Calculated properties

We ran GGA-PBEsol on Y$_3$ZrO (Pm-3m) and found that its DOS near E$_F$ (about ±0.2 eV) is 1.139 states/eV per atom, its VRH shear modulus G is 38.60 GPa, its Hill Young's modulus E$_H$ is 99.94 GPa, its C11 is 108.6 GPa, its C12 is 67.26 GPa and its C44 is 58.56 GPa.

When In$_2$Te$_5$ (diindium pentatelluride) (C2/m) is calculated with r²SCAN+rVV10, the atomic volume is 34.7 A^3/atom. As measured, In2Te5 (C2/c) has a volume of 35.19 Å³/atom (diffraction).

When Sr$_3$ZnON$_2$ (P4/mmm) (at 600 K) is calculated with r2SCAN meta-GGA, the lattice thermal conductivity (κ$_l$) along [100] is 2.7 W/(m K), the lattice thermal conductivity along [010] is 2.7 W/(m K) and the c-axis lattice thermal conductivity is 2.7 W/(m K).

When AgMg$_2$AlTe$_4$ (I-42m) is calculated with r²SCAN and r²SCAN+rVV10, the largest component of the Pockels tensor is 2.60 pm/V, the maximum electro-optic figure of merit n³r is 38.8 pm/V and the maximum n³r/ε with ε along the applied field is 4.81 pm/V.

When Hf2GeN (P63/mmc) is calculated with optB88-vdW, the DOS near E$_F$ (about ±0.2 eV) is 0.365 states/eV per atom.

We ran r2SCAN meta-GGA on Ac$_3$Al$_4$Si$_6$ (P-3m1) and found that its number of 6d electrons per actinium atom in filled states is 2.3, its actinium 6d band centre (filled states only, Fermi level at zero) is -3.06 eV, its number of 5f electrons per actinium atom in filled states is 0.4, its actinium 5f band centre (filled states only, Fermi level at zero) is -3.43 eV, its number of 3p electrons per aluminum atom in filled states is 1.9 and its aluminum 3p band centre (filled states only, Fermi level at zero) is -4.76 eV.

We ran r2SCAN meta-GGA on Mg4Ga (Imma) and found that its atomic volume is 20.8 A^3/atom.

We ran r2SCAN meta-GGA on La$_2$Pt$_2$O$_5$ (P4$_2$/m) (at 300 K) and found that its frequency at which the normalised accumulated lattice thermal conductivity for 100 nm crystallites reaches 50% is 73 cm-1 and its frequency at which the normalised accumulated lattice thermal conductivity for 100 nm crystallites reaches 90% is 162 cm-1.

We ran r²SCAN+rVV10 on Na$_2$BiGaBr$_6$ (R3) and found that its distance to the convex hull is 88 meV atom⁻¹, its E$_{coh}$ is 2.80 eV per atom, its ρ$_{calc}$ is 4.22 g/cm^3 and its SOC-corrected formation energy is -1.092 eV per atom.

We ran r²SCAN+rVV10 on InBiSSe2 (P3m1) (remark: doubtful) and found that its electron effective mass is 0.18 mₑ.

When C$_8$H$_{14}$O$_4$ (P2$_1$/c) is calculated with r²SCAN+rVV10, the average net Bader charge per C atom is 0.44 e, the average net Bader charge per H atom is 0.11 e and the average net Bader charge per O atom is -1.25 e.

We ran r2SCAN meta-GGA on IrF$_4$ (iridium tetrafluoride) (Fdd2) (at 300 K) and found that its median speed of heat-carrying phonons along the highest-κ direction is 1.8 km s⁻¹ and its median τ of heat-carrying phonons along the κ$_{max}$ direction is 16 ps.

We ran r²SCAN+rVV10 with HSE06 band edges on Pbcn V2C(110) on P3121 Te(10-10) (remark: this method failed a lab check: a barrier's change between two metals on one substrate) and found that its electron Schottky barrier is 0.36 eV and its hole Schottky barrier is 0.05 eV.

We ran r²SCAN with HSE06 band edges on an O vacancy in Sb$_4$O$_4$(SO$_4$)(OH)$_2$ (Pca2$_1$) (site 4a at 0.12 0.49 0.59) (remark: further charges may be stable) and found that its transition level ε(0/2+) measured from the VBM is 2.16 eV, its transition level ε(0/2+) measured down from the CBM is 2.49 eV, its transition level ε(2−/0) measured from the VBM is 3.04 eV and its transition level ε(2−/0) measured down from the CBM is 1.60 eV.

When MgNb$_2$Ni$_3$ (P4/mmm) is calculated with PET-OMAD-S (machine-learned potential), the lowest zone-centre optic mode frequency (negative when imaginary) is 87.53 cm-1.

When La$_2$Pd$_3$AuAs$_4$ (P-4m2) is calculated with r2SCAN meta-GGA, the average imaginary part of the interband relative permittivity (800–2500 nm) is 31.

When BaHCl$_2$ (P2/m) is calculated with PET-OMat-S (machine-learned potential), the enthalpy of formation is -2.05 eV per atom.

When MgPd$_2$P (Pnma) is calculated with r2SCAN meta-GGA, the electric field gradient V$_{zz}$ at Mg is 1.12 ×10²¹ V/m², the EFG asymmetry parameter η at the Mg site is 0.27, the magnitude of e²qQ/h at the Mg site is 5.40 MHz, the Mg NQR frequency ν$_{NQR}$ (highest line) is 1.60 MHz, the electric field gradient V$_{zz}$ at P is 2.04 ×10²¹ V/m² and the EFG asymmetry parameter η at the P site is 0.83.

We ran r2SCAN meta-GGA on Sr3CaO4 (Pm-3m) and found that its ρ$_{calc}$ is 4.65 g/cm^3 and its signed distance to the hull of all other phases (positive above) is 37 meV atom⁻¹.

We ran r²SCAN+U+rVV10 on Rb$_2$CeCuCl$_8$ (P-1) and found that its distance between the nearest copper and chlorine atoms is 2.21 Å, its distance between the nearest cerium and chlorine atoms is 2.59 Å and its distance between the nearest rubidium and chlorine atoms is 3.20 Å.

When BaVOF$_5$ (Pbcm) is calculated with r2SCAN meta-GGA, the electric field gradient V$_{zz}$ at Ba is -15.9 ×10²¹ V/m², the EFG asymmetry parameter η at the Ba site is 0.29, the magnitude of e²qQ/h at the Ba site is 90.9 MHz, the Ba NQR frequency ν$_{NQR}$ (highest line) is 46.1 MHz, the electric field gradient V$_{zz}$ at V is -7.53 ×10²¹ V/m² and the EFG asymmetry parameter η at the V site is 0.09.

When PaTe$_2$Br$_2$ (C2/m) is calculated with HSE06 hybrid DFT, the calculated band gap is 0.14 eV.

We ran r²SCAN+rVV10 on Sr4SbAt5 (C2/m) and found that its electric field gradient V$_{zz}$ at Sb is 1.59 ×10²¹ V/m², its EFG asymmetry parameter η at the Sb site is 0.69, its magnitude of e²qQ/h at the Sb site is 20.9 MHz and its Sb NQR frequency ν$_{NQR}$ (highest line) is 5.82 MHz.

When HfTiCu (P4/mmm) is calculated with r2SCAN meta-GGA, the magnitude of e²qQ/h at the Ti site is 0.698 MHz and the Ti NQR frequency ν$_{NQR}$ (highest line) is 0.150 MHz.

We ran r2SCAN meta-GGA on the Sc$_2$PdAl(103) surface (P4/mmm) and found that its surface energy σ is 1.46 J/m².

We ran GGA-PBEsol on Mo4N3 (Cmmm) and found that its DOS near E$_F$ (about ±0.2 eV) is 0.517 states/eV per atom, its VRH shear modulus G is 160.3 GPa, its Hill Young's modulus E$_H$ is 417.9 GPa, its ν$_{VRH}$ is 0.304, its longitudinal sound velocity v$_l$ (polycrystalline) is 7.755 km s⁻¹ and its polycrystalline transverse sound velocity is 4.117 km s⁻¹.

We ran r2SCAN meta-GGA on CaFeCoC$_2$ (I-4m2) and found that its L* value is 72, its CIELAB red-green coordinate a* is -1, its CIELAB b* is 4 and its chroma in the CIE L*a*b* colour space is 4.

When K3ScOs2O9 (P-3m1) is calculated with r2SCAN meta-GGA, the enthalpy of formation is -1.92 eV per atom.

We ran r²SCAN+rVV10 on the ThO$_2$ (110)/SrCN$_2$ (01-12) interface and found that its separation work is 1.60 J/m², its shortest nearest-neighbour distance across the interface is 2.60 Å and its potential step due to the interface dipole is -0.937 eV.

When BeMg$_3$Se$_2$Te$_2$ (Pmm2) is calculated with SevenNet-l3i5 (machine-learned potential), the VRH shear modulus G is 17.54 GPa, the Hill Young's modulus E$_H$ is 45.92 GPa, the ν$_{VRH}$ is 0.309, the longitudinal sound velocity v$_l$ (polycrystalline) is 4.143 km s⁻¹, the polycrystalline transverse sound velocity is 2.177 km s⁻¹ and the Debye temperature derived from elastic moduli is 239.3 K.

When HfZn$_3$Ga$_3$ (R-3m) is calculated with r2SCAN meta-GGA, the shear modulus G is 52 GPa and the Young's modulus E is 130 GPa.

When the alpha-LiErO$_2$(001) surface (terminated by O over LiEr, from the bulk band edges) is calculated with HSE06 hybrid DFT (remark: 4f levels left out), the valence band maximum below the vacuum level is 5.20 eV.